First-principles data

Formula & Symmetry & Case & Functional & Result & experiment \\
\hline
zinc-blende MgS & - & - & PET-OMAD-S (machine-learned potential) & mean linear thermal expansion coefficient at 300 K 5.054 10⁻⁶/K; mean Grüneisen parameter at 300 K 0.523; heat capacity at constant pressure at 300 K 44.10 J/(mol K); entropy at 298.15 K 52.64 J/(mol K) & MgS (Fm-3m): heat capacity 45.6 J/(mol K) (298 K); MgS (cubic, Fm-3m): linear thermal expansion coefficient 14.6 10⁻⁶/K; MgS (niningerite, Fm-3m): standard entropy 50.3 J/(mol K) (298.15 K) \\
Fe2H3P3O9 & P63/m, #176 & - & r2SCAN+U & vibrational entropy (50 K) 20 J/(mol K); vibrational entropy (100 K) 68 J/(mol K); vibrational entropy (200 K) 168 J/(mol K); vibrational entropy (298 K) 255 J/(mol K); vibrational entropy (600 K) 461 J/(mol K); vibrational entropy (1000 K) 646 J/(mol K) & - \\
ScSbO4 & Cmmm & - & PBEsol, quasi-harmonic to first order, at constant pressure, with the electrons' part, if any & heat capacity at constant pressure at 300 K by PBEsol 112.8 J/(mol K) & - \\
strontium gold aluminum silicide (SrAu4Al8Si) & I4/mmm, #139 & - & r2SCAN & energy above hull 0.0 meV/atom; cohesive energy 4.03 eV/atom; states at Fermi level 0.22 per eV per atom; unenhanced Sommerfeld coefficient 7.3 mJ/(mol K²); density 7.05 g/cm³; formation energy with spin-orbit coupling -0.577 eV/atom & - \\
scandium chromium sulfide (ScCrS3) & R-3, #148 & - & r2SCAN & isochoric heat capacity (50 K) 16.0 J/(mol K); isochoric heat capacity (100 K) 55.0 J/(mol K); isochoric heat capacity (200 K) 97.0 J/(mol K); isochoric heat capacity (298 K) 111.0 J/(mol K); isochoric heat capacity (600 K) 121.0 J/(mol K); isochoric heat capacity (1000 K) 123.5 J/(mol K) & - \\
Ti5GaSn3 & P63/mcm & - & r2SCAN & energy above hull 0.0 meV/atom; cohesive energy 4.50 eV/atom; states at Fermi level 0.68 per eV per atom; unenhanced Sommerfeld coefficient 14.40 mJ/(mol K²); density 6.80 g/cm³; formation energy with spin-orbit coupling -0.493 eV/atom & - \\
Nb-Rh-Pt compound Nb4RhPt3 & C2/m, #12 & - & r2SCAN & energy above hull 0.0 meV/atom; cohesive energy 6.69 eV/atom; states at Fermi level 0.58 per eV per atom; unenhanced Sommerfeld coefficient 10.96 mJ/(mol K²); density 13.74 g/cm³; formation energy with spin-orbit coupling -0.661 eV/atom & - \\
zirconium sulfide (ZrS2) & Fd-3m, #227 & - & r2SCAN & vibrational entropy (50 K) 8.1 J/(mol K); vibrational entropy (100 K) 25.5 J/(mol K); vibrational entropy (200 K) 60.0 J/(mol K); vibrational entropy (298 K) 85.8 J/(mol K); vibrational entropy (600 K) 135.3 J/(mol K); vibrational entropy (1000 K) 172.8 J/(mol K) & ZrS2 (P-3m1): standard entropy 18.7 cal/(mol K) (298 K) \\
Pt-Cu-Zn-Al compound PtCuZnAl & F-43m, #216 & - & r2SCAN & energy above hull 55 meV/atom; cohesive energy 4.21 eV/atom; states at Fermi level 0.26 per eV per atom; unenhanced Sommerfeld coefficient 2.48 mJ/(mol K²); density 10.74 g/cm³; formation energy with spin-orbit coupling -0.542 eV/atom & - \\
titanium oxide (Ti2O3) & Immm, #71 & - & r2SCAN, harmonic, at constant volume & harmonic heat capacity at 298 K by r2SCAN 95.5 J/(mol K) & Ti2O3 (R-3c): heat capacity 95.8 J/(mol K) (298.15 K) \\
titanium niobium gold nitride (TiNb2AuN) & P4/mmm, #123 & - & r2SCAN & energy above hull 105 meV/atom; cohesive energy 5.93 eV/atom; states at Fermi level 0.50 per eV per atom; unenhanced Sommerfeld coefficient 5.85 mJ/(mol K²); density 9.94 g/cm³; formation energy with spin-orbit coupling -0.796 eV/atom & - \\
Zr3RuAl3Si2 & P-62m & - & r2SCAN & energy above hull 66 meV/atom; cohesive energy 5.60 eV/atom; states at Fermi level 0.52 per eV per atom; unenhanced Sommerfeld coefficient 11.07 mJ/(mol K²); density 5.58 g/cm³ & - \\
C15 Pt2Y & - & - & r2SCAN & energy above hull 45 meV/atom; cohesive energy 6.33 eV/atom; states at Fermi level 0.45 per eV per atom; unenhanced Sommerfeld coefficient 3.21 mJ/(mol K²); density 14.23 g/cm³; formation energy with spin-orbit coupling -1.157 eV/atom & - \\
NbW2Pt2Al4 & C222 & at 4 GPa & PBEsol+DMFT & electronic heat capacity coefficient γ 13.527 mJ/(mol K²) & - \\
L12 ScGa3 & Pm-3m & - & r2SCAN & energy above hull 0.0 meV/atom; cohesive energy 3.65 eV/atom; states at Fermi level 0.43 per eV per atom; unenhanced Sommerfeld coefficient 4.08 mJ/(mol K²); density 6.25 g/cm³ & Sommerfeld coefficient 7.04 mJ/(mol K²) (below 8 K, from the heat capacity, on a single crystal) \\
barium copper oxide (Ba2CuO3) & Immm, #71 & - & r2SCAN & vibrational entropy (50 K) 16.2 J/(mol K); vibrational entropy (100 K) 53.4 J/(mol K); vibrational entropy (200 K) 120.6 J/(mol K); vibrational entropy (298 K) 171.0 J/(mol K); vibrational entropy (600 K) 268.8 J/(mol K); vibrational entropy (1000 K) 343.8 J/(mol K) & - \\